GGA-PBEsol run on Au2SrSi2 (I4/mmm) finished: average volume per atom = 19 Å³/atom [experimental value: volume 19.36 Å³/atom (diffraction)]
rev-vdW-DF2 run on TaTi2S2Se4 (P3m1) finished: average volume per atom = 22 Å³/atom
PET-OMAD-S (machine-learned potential) run on ordered In0.2Al0.8Sb (Imm2), +1.5% biaxial strain in the (001) plane finished: average volume per atom = 31 Å³/atom
r²SCAN+U run on Zn(VO)2(PO4)2 (Fdd2) finished: average volume per atom = 11 Å³/atom
r²SCAN run on LaBaNO (Pca21) finished: average volume per atom = 23 Å³/atom
r²SCAN run on CdCu2GeS4 (Ama2) finished: average volume per atom = 20 Å³/atom [experimental value: CdCu2GeS4 (Pmn21): volume 19.85 Å³/atom (diffraction)]
r²SCAN run on K2HOCl (P21/m) finished: average volume per atom = 21 Å³/atom
r²SCAN+U run on NiCuP2O7 (C2) finished: average volume per atom = 11 Å³/atom
r²SCAN run on Na3Li3ZnF8 (R-3m) finished: average volume per atom = 11 Å³/atom
r²SCAN run on ScSbSe (P4/nmm) finished: average volume per atom = 24 Å³/atom
r²SCAN run on ZnW4Ta5 (P4/mmm) finished: average volume per atom = 17 Å³/atom
r²SCAN+rVV10 run on YOBr (R-3m) finished: average volume per atom = 21 Å³/atom
BLYP run on CdCl2-type NiCl2 (R-3m) (remark: it relaxed far from the starting structure) finished: average volume per atom = 38 Å³/atom [experimental value: volume 20.31 Å³/atom (diffraction)]
HSE run on BiLuC3N6 (R3), +1% biaxial strain in the (0001) plane finished: average volume per atom = 17 Å³/atom
r²SCAN run on ScRe2 (Fd-3m) finished: average volume per atom = 17 Å³/atom [experimental value: ScRe2 (P63/mmc): volume 17.23 Å³/atom (diffraction)]
r²SCAN run on Ir4RuFe3 (Pmma) finished: average volume per atom = 13 Å³/atom